Computed values

r2SCAN+rVV10 gives ZnHPO4·H2O in P-1 a computed VBM–CBM gap of 4.92 eV.
hybrid DFT (HSE06) predicts that NaPrP2S6 in P2_1/c (remark: 4f levels left out) has a computed VBM–CBM gap of 3.82 eV.
hybrid DFT (HSE06) gives CaRu(BO3)2 in R-3 a computed VBM–CBM gap of 2.13 eV.
DFT (r2SCAN) gives CdAl2SiP4 in I-42m a computed VBM–CBM gap of 1.97 eV.
B3LYP predicts that scheelite SrWO4 in I41/a (on the r2SCAN structure) has a computed VBM–CBM gap of 6.37 eV.
r2SCAN+SOC predicts that Pb3SnS2Te2 in P3m1 (at 6 GPa) has a computed VBM–CBM gap of 0.00 eV.
r2SCAN+rVV10 gives Y8GeSb4Se3 in R-3m a computed VBM–CBM gap of 0.00 eV.
DFT (r2SCAN) predicts that La3RuC3 in Cmcm has a computed VBM–CBM gap of 0.00 eV.
DFT (r2SCAN) predicts that Sr3MgRu2O9 in P2_1/c has a computed VBM–CBM gap of 1.24 eV.
hybrid DFT (HSE06) gives BaGdCuO2(BO3) in P4bm a computed VBM–CBM gap of 2.90 eV.
hybrid DFT (HSE06) gives Pt3Ag2 in C2/m a computed VBM–CBM gap of 0.00 eV.
DD-RSH-CAM gives HgI (mercurous iodide) in I4/mmm (at 2 GPa) a computed VBM–CBM gap of 1.84 eV. Measurements on HgI (I4/mmm) find a band gap of 2.37 eV (at 300 K, by optical absorption, on a single crystal).
hybrid DFT (HSE06) predicts that Li2BaCl4 in I-42d has a computed VBM–CBM gap of 6.93 eV.
DFT (r2SCAN) predicts that Ni2Pd4Pt3 in C2/m has a computed VBM–CBM gap of 0.00 eV.
hybrid DFT (HSE06) gives a (11-20) film of TaWC2 (about 7 Å thick, with Ti for the outermost Ta) a computed VBM–CBM gap of 0.00 eV.
DFT (r2SCAN) gives AlB2-type zirconium diboride (no spin) a computed VBM–CBM gap of 0.00 eV.
hybrid DFT (HSE06) gives LiAgH2F8 in P-1 a computed VBM–CBM gap of 3.47 eV.
DFT (r2SCAN) gives CrB-type scandium monosilicide a computed VBM–CBM gap of 0.00 eV. In the lab, it shows a band gap of 0 eV (metallic, no gap).
r2SCAN+rVV10 predicts that spinel CuInSnS4 in Imma has a computed VBM–CBM gap of 0.71 eV. As measured, CuInSnS4 (alloy, Fd-3m) has a band gap of 1.58 eV (80 K, photoluminescence).
hybrid DFT (HSE06) gives the (110) surface of VIr8 in I4/mmm (11.4 Å film) a computed VBM–CBM gap of 0.00 eV.
hybrid DFT (HSE06) predicts that CsRb2AuO in P4/mmm has a computed VBM–CBM gap of 0.71 eV.
DFT (r2SCAN) predicts that the (010) face of Pt3Si in C2/m (7.8 Å film) has a computed VBM–CBM gap of 0.00 eV.
hybrid DFT (HSE06) predicts that Rb3UF8 in I4/mmm has a computed VBM–CBM gap of 3.40 eV.
hybrid DFT (HSE06) predicts that YUS4 in C2/m has a computed VBM–CBM gap of 2.21 eV.
WC gives SnGePb6 in P3m1 a computed VBM–CBM gap of 0.00 eV.
hybrid DFT (HSE06) predicts that Sr2NiCu in P63/mmc has a computed VBM–CBM gap of 0.00 eV.
DFT (r2SCAN) predicts that Ba3BiAs4 in Immm (+1.5% uniaxial strain along [001]) has a computed VBM–CBM gap of 0.00 eV.
DFT (LDA) predicts that PbSbO2Br in P2_1/m has a computed VBM–CBM gap of 2.37 eV. Experiment gives PbSbO2Br (alloy, I4/mmm) a band gap of 2.67 eV (UV/Vis diffuse reflectance).
hybrid DFT (HSE06) predicts that TlTiVF6 in C2/c has a computed VBM–CBM gap of 2.81 eV.
r2SCAN+U+rVV10 predicts that TlCoFe2Br8 in P1 has a computed VBM–CBM gap of 1.05 eV.
hybrid DFT (HSE06) gives CuNbO3 in P21/c (+2% biaxial strain in the (001) plane) a computed VBM–CBM gap of 1.98 eV. When unstrained CuNbO3 (phase not stated) is measured, the band gap is 2.0 eV (approximate).
hybrid DFT (HSE06) gives ordered GaP0.6Sb0.4 in R3m (+1.6% uniaxial strain along [11-20]) a computed VBM–CBM gap of 0.31 eV.